LaAu2Zn2 (#139) was studied in DFT-PBEsol, where its average volume per atom equals 20.3 A^3/atom. Within PET-MAD-S 1.6 (machine-learned potential), InB4N5 (Imm2) is found to have an average volume per atom of 7.3 A^3/atom. HfPtCuAl (#216) was studied in DFT-r2SCAN, where its average volume per atom equals 15.6 A^3/atom. CsCl-type LaSb (Pm-3m) was studied in MACE-MPA-0 (machine-learned potential), where its average volume per atom equals 31.4 A^3/atom. As measured, LaSb (Fm-3m) has a volume of 34.35 Å³/atom (diffraction). YNb3(PO4)6 (R3) was studied in DFT-r2SCAN, where its average volume per atom equals 14.7 A^3/atom. RbZn2VMoO8 (#2) was studied in DFT-r2SCAN, where its average volume per atom equals 14.7 A^3/atom. Within DFT-r2SCAN, HfTiN2 (P4/mmm) is found to have an average volume per atom of 10.7 A^3/atom. Within TM, KAuC2 (P4/mmm) is found to have an average volume per atom of 22.7 A^3/atom. CeIrAl4Ga2 (#123) was studied in DFT-PBEsol, where its average volume per atom equals 18.0 A^3/atom. Within DFT-r2SCAN, BaSrCdSb2 (#36) is found to have an average volume per atom of 35.8 A^3/atom. A randomly substituted solid solution of Ca2Ge0.75Si0.25O4 (#62) was studied in DFT-r2SCAN, where its average volume per atom equals 14.2 A^3/atom. Within r²SCAN+rVV10, MgCd3S4 (P-43m) is found to have an average volume per atom of 24.4 A^3/atom. Cs2TlAgBr6 (#225) was studied in r²SCAN+D3, where its average volume per atom equals 34.0 A^3/atom. Within MACE-MPA-0 (machine-learned potential), Y2GeO5 (#36) is found to have an average volume per atom of 14.2 A^3/atom. In the lab, Y2GeO5 (C2/c) shows a volume of 14.09 Å³/atom (300 K, diffraction). Within DFT-r2SCAN, LiNiGa2 (#225) is found to have an average volume per atom of 12.4 A^3/atom. HfZrNiAs (#11) was studied in DFT-r2SCAN, where its average volume per atom equals 17.4 A^3/atom.